First-principles data

r2SCAN+rVV10 run on BaSrNI in #166 finished: volume = 28.8 Å³ per atom
HSEsol run on Bi₄O₄Se₃ in #38 finished: volume = 19.1 Å³ per atom
GGA-PBEsol run on Sr₂ZrO₂Te₂ in #139 finished: volume = 22.2 Å³ per atom
r²SCAN run on intermetallic Hg₂Tl₃ in #220 finished: volume = 31.4 Å³ per atom
r2SCAN+rVV10 run on C₈H₁₄O₂N₂ in #2 finished: volume = 7.9 Å³ per atom [expt.: volume = 8.64 Å³/atom (296 K, diffraction)]
r²SCAN run on intermetallic Y₃U₂Ru₄ in #12 finished: volume = 22.1 Å³ per atom
r²SCAN run on Tb₂O(SeO₃)₂ in #138 finished: volume = 13.3 Å³ per atom [expt.: volume = 13.43 Å³/atom (diffraction)]
r²SCAN run on intermetallic LaCo in #166 finished: volume = 25.8 Å³ per atom
Hartree-Fock run on Na₃WO₃F₃ in #146 finished: volume = 13.5 Å³ per atom
r²SCAN run on W₂Be₂C₃ (tungsten beryllium carbide) in #194 finished: volume = 8.7 Å³ per atom
r²SCAN run on intermetallic LaPd₂In₂ in #11 finished: volume = 23.0 Å³ per atom
r²SCAN run on intermetallic MgRh₂In in #225 finished: volume = 15.6 Å³ per atom